## ErPdAs in Pnma, no. 62, isolated Pt solute atom
r2SCAN meta-GGA results
remark: it replaces Pd
heat of solution ΔH_sol at the solubility limit: 0.23 eV
solute-induced volume change: -0.2 Å³ per solute atom

## TiSe2 in P4_2/mnm, no. 136
AM05 results
volume per atom: 22 A^3/atom
experiment: TiSe2 (P-3m1): volume 21.80 Å³/atom (diffraction)

## In3NpCl7 in Cm
r2SCAN+U results
magnitude of the Np spin magnetic moment with spin-orbit coupling: 2.76 Bohr magnetons
total spin magnetization with SOC: 2.87 μB per formula unit

## Sr6Rh2Pt in P-31m, no. 162
r2SCAN meta-GGA results
B_0: 30 GPa